DFT (r2SCAN) predicts that Au3MnZn2 in P4/mmm has a modulus of rigidity (G) of 25.0 GPa, a Young's modulus E of 70.5 GPa, a Poisson's ratio (μ) of 0.41, a density of 13.5 g cm⁻³, an incompressibility K of 130 GPa and a universal anisotropy of 7.8.
DFT (PBEsol) predicts that Cu2Si2Sr in I4/mmm has a density of states N(E) averaged over approximately E_F ± 0.2 eV of 0.318 states/eV per atom.
r²SCAN+rVV10 gives AsBaSr2 in R3m (remark: metallic, and in good metals electrons carry most of the heat) a ratio of bulk modulus to shear modulus of 1.91, a longitudinal elastic wave velocity (v_l) of 2.81 km s⁻¹, a shear sound velocity of 1.56 km s⁻¹, a mean acoustic wave velocity of 1.74 km s⁻¹, a Debye characteristic temperature of 142 K and a κ_ph,min of 0.25 W m⁻¹ K⁻¹.
r²SCAN+U predicts that barium hexafluoronickelate(IV) (BaNiF6) in R-3m has a zz component of the Ba electric-field-gradient tensor in its principal axis system of -2.79 ×10²¹ V/m², an asymmetry parameter η of the Ba EFG tensor of 0.00, a magnitude of C_Q(Ba) of 15.9 MHz, a highest-frequency Ba NQR line of 7.97 MHz, a zz component of the Ni electric-field-gradient tensor in its principal axis system of 0.61 ×10²¹ V/m² and an asymmetry parameter η of the Ni EFG tensor of 0.00.
r²SCAN+rVV10 predicts that a tetragonal NbGa3 (101)/cubic gold (111) junction has an interface separation energy of 2.75 J/m2, a closest atomic contact across the interface of 2.47 Å and a contact potential difference (CPD) of -0.734 eV.
In experiments on Ti2O3 (R-3c), the shear modulus is 94.5 GPa and the Poisson's ratio is 0.302 (α-Al2O3 type, 296 K, Hill average of single-crystal constants, ultrasonic pulse). SCAN predicts that corundum-type titanium sesquioxide in R-3c has an isotropic shear modulus of 95.2 GPa, an isotropic Young's modulus of 251 GPa, a ν_iso of 0.321, an elastic modulus C11 of 356 GPa, an elastic modulus C12 of 164 GPa and an elastic modulus C13 of 187 GPa.
r²SCAN+rVV10 predicts that Mg2TeS in Pna21 has an enthalpy of formation of -1.32 eV/atom.
SCAN+rVV10 gives a neutral vanadium-on-ruthenium antisite defect (site 1 of 3) in Ir3Ru3V2 in Pm (32-atom cell) a density of states N(E) averaged over approximately E_F ± 0.4 eV of 0.851 states/eV per atom.
DFT (r2SCAN) gives Cd2HfO4 in C2/m (+2.25% biaxial strain in the (001) plane, other dimensions held) a lowest Γ-point phonon frequency excluding acoustic modes (imaginary reported as negative) of 54.10 1/cm.
DD-RSH-CAM gives N on O's site in Na2BeB2O5 in C2/c (site 4e at 0 0.43 0.25) (remark: further charges may be stable) a transition level ε(3+/+) measured from the VBM of 1.93 eV, a transition level ε(3+/+) measured down from the CBM of 7.71 eV, a transition level ε(+/0) measured from the VBM of 2.75 eV, a transition level ε(+/0) measured down from the CBM of 6.89 eV, a transition level ε(0/-) measured from the VBM of 5.36 eV and a transition level ε(0/-) measured down from the CBM of 4.28 eV.
r²SCAN+U gives NaMn2AsO6 in R3 a calculated minimum direct band gap of 1.37 eV.
DFT (r2SCAN) predicts that dilute boron-site oxygen (OB) in B4NbSc in Immm (remark: with a chemical potential of -1.15 eV for the replaced atom) has an enthalpy of solution from the pure element of 0.48 eV.
r²SCAN with HSE06 band edges predicts that O vacancy in La2ZnTiO6 in P21/c (site 4e at 0.34 0.22 0.04) has a transition level ε(2+/+) measured from the VBM of 3.15 eV, a transition level ε(2+/+) measured down from the CBM of 1.54 eV, a transition level ε(+/0) measured from the VBM of 3.26 eV, a transition level ε(+/0) measured down from the CBM of 1.43 eV, a transition level ε(0/-) measured from the VBM of 4.03 eV and a transition level ε(0/-) measured down from the CBM of 0.66 eV.
DFT (r2SCAN) gives Sr3H5Cl in Cmcm a shortest Sr–H distance of 2.38 Å, a shortest H–H bond length of 2.62 Å and a shortest Sr–Cl distance of 3.09 Å.
r²SCAN+U predicts that EuKMnO3 in Cmcm has a c-axis hole effective mass of 3.6 m₀, a hole effective mass along the b axis of 13 m₀ and an a-axis hole effective mass of 15 m₀.
r²SCAN+rVV10 predicts that a tetragonal trinickel phosphide (110)/cubic lanthanum monosulfide (100) junction has an interface separation energy of 2.01 J/m2, a closest atomic contact across the interface of 2.29 Å and a contact potential difference (CPD) of 2.84 eV.
PET-OMat-S (machine-learned potential) predicts that AlGa2P3 in C222 has a volume per atom of 20.9 Å3/atom.
r²SCAN + SOC predicts that n-type conduction in ordered Cs2K0.5Li0.5GaF6 in R-3m has a Seebeck coefficient α for a doping density of 1e+18/cm³ at 900 K of -545 uV/K, a Seebeck coefficient α for a doping density of 1e+19/cm³ at 900 K of -348 uV/K and a Seebeck coefficient α for a doping density of 1e+20/cm³ at 900 K of -164 uV/K.
r²SCAN + SOC gives holes in sodium tetrafluoroaluminate (NaAlF4) in Cmcm a Seebeck coefficient α for a doping density of 1e+18/cm³ at 600 K of 812 uV/K, a Seebeck coefficient α for a doping density of 1e+19/cm³ at 600 K of 614 uV/K, a Seebeck coefficient α for a doping density of 1e+20/cm³ at 600 K of 416 uV/K and a Seebeck coefficient α for a doping density of 1e+21/cm³ at 600 K of 218 uV/K.
DFT (r2SCAN) gives CaIn5Ru in P4/mmm a volume per atom of 23.3 Å3/atom.
When BaLu2S4 (Pnma) is measured, the volume is 24.44 Å³/atom (293 K, diffraction). DFT (r2SCAN) gives BaLu2S4 in Pnma a volume per atom of 24.6 Å3/atom.
DFT (PBEsol) predicts that the (001) face of La8PdSn2 in C2/m (12.9 Å film) has a vacuum work function of 3.05 eV.
DFT (r2SCAN) predicts that AlAuSr in P4/nmm has a zz component of the Sr electric-field-gradient tensor in its principal axis system of 1.45 ×10²¹ V/m², an asymmetry parameter η of the Sr EFG tensor of 0.00, a magnitude of C_Q(Sr) of 10.7 MHz, a highest-frequency Sr NQR line of 1.78 MHz, a zz component of the Al electric-field-gradient tensor in its principal axis system of -0.15 ×10²¹ V/m² and an asymmetry parameter η of the Al EFG tensor of 0.00.
MACE-MPA-0 (machine-learned potential) gives Co3FeSi2 in C2/m (remark: doubtful) an incompressibility of 215 GPa.